First-principles data

formula  symmetry  system  functional  result  expt.
K2Mo3Se3  P-6m2  -  DFT (r2SCAN)  density 5.09 g/cm³; energy above competing phases 90 meV/atom; cohesive energy 4.06 eV/atom  -
Ce8B4C5N3  Cm  -  r2SCAN+rVV10  energy of formation -0.85 eV per atom  -
IrPtAg2  P4/mmm  -  DFT (PBEsol)  Drude plasma energy (in the basal plane) 7.409 eV; Drude plasma energy (along c) 4.109 eV; resistivity times mean free path, ρλ (mean over directions) 6.357 10⁻¹⁶ Ω m²; resistivity times mean free path, ρλ (in the basal plane) 4.920 10⁻¹⁶ Ω m²; resistivity times mean free path, ρλ (along c) 15.29 10⁻¹⁶ Ω m²; Poisson's ratio (Hill average) 0.386  -
NaIn(OH)4  P1  -  DFT (r2SCAN)  largest coupling of a longitudinal thickness vibration 7.4 %; largest longitudinal piezoelectric stress coefficient 0.60 C/m²  -
FeSi-type AlPt  -  -  DFT (PBEsol)  lattice constant a 4.868 Å; density 12.78 g/cm³; mean distance to the nearest neighbour 2.596 Å  a = 4.863 Å (FeSi type, powder XRD with LaB6 standard), density 12.8 g/cm³ (X-ray)
HfNiN2  P4/mmm  -  DFT (r2SCAN)  energy of formation -0.99 eV per atom  -
Mg2NF  I4_1/amd  -  DFT (r2SCAN)  bulk modulus 113 GPa  -
Mo2VSi6  I4/mmm  NSP calculation  DFT (r2SCAN)  energy of formation -0.45 eV per atom  -
Sn2ZrS6  C2/m  2D slab, 1-layer slab  DFT (LDA)  cleavage energy 0.24 J/m²  -
NbTiGdN4  I2_12_12_1  -  DFT (r2SCAN)  net moment 0.00 μB per atom  -
AlB3O6 (aluminum metaborate)  P2_1  -  r2SCAN+rVV10  density 3.03 g/cm³; energy above competing phases 74 meV/atom; cohesive energy 6.70 eV/atom  -
CuBr (copper(I) bromide)  Fm-3m  -  hybrid DFT (HSE06)  calculated band gap 1.98 eV  CuBr (F-43m): band gap 2.94 eV (298 K)
Cs2UCl6 (cesium hexachlorouranate(IV))  P-3m1  -  r2SCAN+rVV10  energy of formation -2.38 eV per atom  formation enthalpy -1994 kJ/mol (298 K, solution calorimetry in hydrochloric acid)
ZnAg2Zr  Fm-3m  -  DFT (LDA)  density of states within about 0.2 eV of the Fermi level 0.345 states/eV per atom; mean Fermi velocity 5.933 10⁵ m/s; shear modulus (Hill average) 27.00 GPa; Young's modulus (Hill average) 76.05 GPa; elastic constant C11 149.1 GPa; elastic constant C12 133.2 GPa  -
sphalerite (zinc sulphide)  -  under biaxial strain of +1.6% in the (001) plane, other dimensions fixed  DFT (r2SCAN)  hole mass (harmonic mean over directions) 0.397 m_e; energy relative to the unstrained cell 5.059 meV/atom; mean in-plane stress, positive in tension 2.521 GPa  unstrained ZnS (zincblende, F-43m): hole mass 0.59 m_e (300 K)
ZrLu2B6  R-3m  -  DFT (PBE)  density of states within about 0.4 eV of the Fermi level 0.250 states/eV per atom; energy of mixing from LuB2 and ZrB2 in the P6/mmm structure 1.058 meV/atom  -
Pt7CuO16  P-1  -  DFT (r2SCAN)  volume 10.6 Å³ per atom  -
LiLu2Pd  Fm-3m  -  DFT (r2SCAN)  density 9.30 g/cm³; cohesive energy 4.02 eV/atom; states at Fermi level 0.788 per eV per atom  -
CaHgB4O8  P-1  -  hybrid DFT (HSE06)  calculated least direct gap 5.40 eV; calculated band gap with spin-orbit coupling 5.27 eV; density 4.04 g/cm³; energy above competing phases 42 meV/atom  -
Bi5Hg2Li5  P4mm  -  r2SCAN+rVV10  width of the hyperbolic range of photon energy 0.00 eV; chroma C* 1; lightness L* 87; redness a* 0.00; yellowness b* 1; least plasma energy over polarisations 2.13 eV  -
diamond (carbon)  -  -1.5% equibiaxial strain in (001)  PBE+D4  static permittivity 5.8  unstrained C (diamond, Fd-3m): static permittivity 5.58 (300 K, 0-3 kHz)
K2SiSe3  C2/m  -  hybrid DFT (HSE06)  calculated least direct gap 2.91 eV  -
RbIBr2 (rubidium dibromoiodide)  Pnma  -  DD-r2SCANH with spin-orbit coupling  excess of the least direct gap over the band gap by DD-r2SCANH 0.02 eV  -
CuAl  Pm-3m  -  DFT (r2SCAN)  width of the hyperbolic range of photon energy 0.00 eV; chroma C* 2; lightness L* 91; redness a* -1; yellowness b* -1; least plasma energy over polarisations 7.34 eV  -